ordered HgS0.25Se0.25Te0.5 (I-42m) (ε_[110] = -1.2%, uniaxial) was studied in Stillinger-Weber (force field) (remark: without LO-TO splitting), where its highest-frequency Γ mode without LO–TO splitting equals 326 cm-1.
ZnIn2Te2S2 (P1) was studied in r2SCAN+rVV10 (remark: without LO-TO splitting), where its highest-frequency Γ mode without LO–TO splitting equals 305 cm-1.
Within DFT (PBEsol), Cd2SnO4 (Pbam) (biaxial ε∥ = +2.4%, (100) plane) (remark: without LO-TO splitting) is found to have a highest-frequency Γ mode without LO–TO splitting of 583 cm-1.
SrAu2GaSn (Imm2) was studied in DFT (PBEsol) (remark: without LO-TO splitting), where its highest-frequency Γ mode without LO–TO splitting equals 215 cm-1.
trigonal Ge2Bi2Te5 was studied in rVV10 (remark: without LO-TO splitting), where its highest-frequency Γ mode without LO–TO splitting equals 146 cm-1.
VGe2 (P6222) (on the lattice of TiGe2) was studied in DFT (PBEsol) (remark: without LO-TO splitting), where its highest-frequency Γ mode without LO–TO splitting equals 239 cm-1.
HfZrCo2Zn (Imm2) (+1.5% uniaxial strain along [010]) was studied in MACE-MPA-0 (machine-learned potential) (remark: without LO-TO splitting), where its highest-frequency Γ mode without LO–TO splitting equals 246 cm-1.
Within DFT (r2SCAN), NbZn2Ga (P4/mmm) (-2.25% uniaxial strain along [100]) (remark: without LO-TO splitting) is found to have a highest-frequency Γ mode without LO–TO splitting of 261 cm-1.
K2Ge(IO3)6 (R-3) was studied in DFT (r2SCAN) (remark: without LO-TO splitting), where its highest-frequency Γ mode without LO–TO splitting equals 818 cm-1.
ordered CdTe0.5S0.5 (I-42d) was studied in r2SCAN+rVV10 (remark: without LO-TO splitting), where its highest-frequency Γ mode without LO–TO splitting equals 274 cm-1.
CsPbCl3 (I4/mcm) was studied in DFT (PBEsol) (remark: without LO-TO splitting), where its highest-frequency Γ mode without LO–TO splitting equals 247 cm-1.
Al5PBi2Sb2 (R3m) (-0.8% biaxial strain in the (0001) plane) was studied in PET-OMat-S (machine-learned potential) (remark: without LO-TO splitting), where its highest-frequency Γ mode without LO–TO splitting equals 404 cm-1.
Within DFT (r2SCAN), SrS2 (I4/mcm) (remark: without LO-TO splitting) is found to have a highest-frequency Γ mode without LO–TO splitting of 487 cm-1. When SrS2 (C2/c) is measured, the highest zone-centre phonon is 474 cm⁻¹ (nanostructure, Raman).
Al2TeSe4 (I4/m) was studied in DFT (PBEsol) (remark: without LO-TO splitting), where its highest-frequency Γ mode without LO–TO splitting equals 403 cm-1.
InIrSe3 (C2/m) was studied in DFT (r2SCAN) (remark: without LO-TO splitting), where its highest-frequency Γ mode without LO–TO splitting equals 250 cm-1.
Within GFN1-xTB (tight binding), Pb3SnSeTe3 (P4/mmm) (biaxial ε∥ = +3%, (001) plane) (remark: without LO-TO splitting) is found to have a highest-frequency Γ mode without LO–TO splitting of 179 cm-1.
Mg2GeO4 (P-3m1) was studied in SevenNet-l3i5 (machine-learned potential) (remark: without LO-TO splitting), where its highest-frequency Γ mode without LO–TO splitting equals 749 cm-1. Experimentally, Mg2GeO4 (Fd-3m) has a highest zone-centre phonon of 777 cm⁻¹ (powder, Raman).
Within DFT (PBEsol), B1 AgCl (ε_[111] = -0.8%, uniaxial) (remark: without LO-TO splitting) is found to have a highest-frequency Γ mode without LO–TO splitting of 118 cm-1. In experiments on unstrained AgCl (Fm-3m), the highest zone-centre phonon is 105 cm⁻¹ (290 K, far-infrared reflection).
KScSeS (R3m) was studied in DFT (r2SCAN) (remark: without LO-TO splitting), where its highest-frequency Γ mode without LO–TO splitting equals 313 cm-1.
SrPdH4 (Immm) ([001]–[100] shear strain: +4.5%) was studied in hybrid DFT (HSE06) (remark: without LO-TO splitting), where its highest-frequency Γ mode without LO–TO splitting equals 1968 cm-1.
Within DFT (PBEsol), Na2LiSbS4 (P-42m) (remark: without LO-TO splitting) is found to have a highest-frequency Γ mode without LO–TO splitting of 408 cm-1.
Within DFT (PBEsol), CaPtN (P4_2/mmc) (remark: without LO-TO splitting) is found to have a highest-frequency Γ mode without LO–TO splitting of 911 cm-1.
V3Co4Si (Pmmm) was studied in MACE-MPA-0 (machine-learned potential) (remark: doubtful: it relaxed to a cell whose proportions differ from the given one's by over 8%; without LO-TO splitting), where its highest-frequency Γ mode without LO–TO splitting equals 405 cm-1.
Ca2TaWO6 (P2_1/c) was studied in r2SCAN+U (remark: without LO-TO splitting), where its highest-frequency Γ mode without LO–TO splitting equals 795 cm-1.